Computed values

Q: What does DFT (PBEsol) give for MnCu2SiSSe3 (Cm, #8)?
A: The K_0 is 75 GPa.

In the lab, GaLaO3 (Pnma) shows a bulk modulus of 165 GPa (second-order Birch-Murnaghan fit to published V-P data).
Task: estimate the r2SCAN meta-GGA result for GaLaO3 (P4/mbm, #127).
Answer: K_0 193 GPa

Q: What does MACE-MPA-0 (machine-learned potential) give for CaCuC2 (Amm2)?
A: The K_0 is 78 GPa.

Task: estimate the r2SCAN meta-GGA result for Al4Ga2IrLa (P4/mmm, #123).
Answer: K_0 102 GPa

Q: What does r2SCAN meta-GGA give for Nb4TaC4 (I4/m, #87)?
A: The K_0 is 262 GPa.

Task: estimate the r2SCAN meta-GGA result for ordered ZnGa0.5Al4.5 (P4/mmm, #123).
Answer: K_0 88 GPa

Q: What does DFT (PBEsol) give for Zn4CdSe4Te (R3m, #160)?
A: The K_0 is 57 GPa.

Task: estimate the r2SCAN+U result for Mn2LiO3 (C2/m, #12).
Answer: K_0 141 GPa